{"compound": "Fe2LaP2", "space_group": "I4/mmm", "method": "r²SCAN", "electronic DOS at the Fermi energy [per eV per atom]": 0.43}
{"compound": "a-Hf0.64Mg0.26Al0.1Ox", "method": "r2SCAN with HSE06's shift", "remark": "a learned potential made the glass", "computed band gap energy by the Tauc method [eV]": 5.636, "n(633 nm)": 1.981}
{"compound": "FeH12Si14", "space_group": "P3", "method": "r²SCAN", "net spin moment [Bohr magnetons per atom]": 0.00}
{"compound": "La3NNi", "space_group": "Pnma", "method": "r²SCAN", "electronic DOS at the Fermi energy [per eV per atom]": 0.75}
{"compound": "ClLa4P2Se", "space_group": "P2/m", "method": "r2SCAN+rVV10", "E_form [eV per atom]": -2.07}
{"compound": "Al4Co4Pd6SbSc5", "space_group": "I-4", "method": "r²SCAN", "modulus of rigidity (G) [GPa]": 56, "modulus of elasticity [GPa]": 146}
{"compound": "GePdTi", "space_group": "P-62m", "method": "GGA-PBEsol", "volume per atom [Å3/atom]": 15.2, "experiment": "volume 15.52 Å³/atom (293 K, diffraction)"}
{"compound": "Au3FrS2", "space_group": "P-3m1", "system": "in the FrAg3S2 lattice", "method": "LDA", "computed bandgap energy [eV]": 1.51}